Simulation summary

CuMoTi₂ [P4/mmm, No. 123] by r2SCAN, at 300 K with vibrations → r2SCAN volume at room temperature including vibrational effects 15.21 Å3/atom
CdZn4Se5 [I-4] by r2SCAN+rVV10, at 300 K with vibrations → r2SCAN volume at room temperature including vibrational effects 23.66 Å3/atom
β-SrSi2 [I41/amd] by r2SCAN, at 300 K with vibrations → r2SCAN volume at room temperature including vibrational effects 23.17 Å3/atom [experimental value: volume 22.63 Å³/atom (diffraction)]